DFT results

[PBE+D3(BJ)] SnO2 [#164]: bulk elastic modulus = 62 GPa [experimental value: SnO2 (P42/mnm): bulk modulus 203 GPa (polycrystal, ultrasonic)]
[PBE] ScAl2N3 [P3m1], +2% uniaxial strain along [0001]: volume = 12.1 Å³ per atom
[HSE06] Li7N2Br [#166]: computed direct gap Eg^dir = 2.55 eV
[r2SCAN] Rb2Na9LiO6 [#6]: magnetization M = 0.00 μB per atom
[r2SCAN] Sr2MgMn2Bi2O2 [#139]: largest local moment = 4.12 μB, magnetisation μ0M = 0.00 T, lowest energy among non-FM spin configurations, referenced to FM = -341 meV per magnetic atom
[r2SCAN] NbRh2B2 [Imm2]: crystal density = 9.40 g/cm^3, formation energy with respect to competing phases = 20 meV per atom, cohesive energy per atom = 6.53 eV/atom, density of states at the Fermi energy = 0.37 per eV per atom
[PET-OMAD-S (machine-learned potential)] YNi2B2C [#139]: elastic modulus C44 = 67.24 GPa, Poisson's ratio from the Hill-averaged bulk and shear moduli = 0.300, longitudinal acoustic velocity (polycrystalline average) = 7.000 km/s, speed of sound (shear waves, polycrystal) = 3.743 km/s, ΘD (elastic) = 567.4 K [experimental value: C44 67 GPa (300 K, time of flight), Debye temperature 501 K (single crystal, 77 K, from elastic constants, from ultrasonic single-crystal elastic constants)]
[r2SCAN] Sc3PdC4 [Immm]: flat-surface solar absorptance = 52 %, −Re(ε)/Im(ε) at a wavelength of 633 nm = 0.17, optical reflectance for 633 nm light = 47 %, T_vis (10 nm film) = 43 %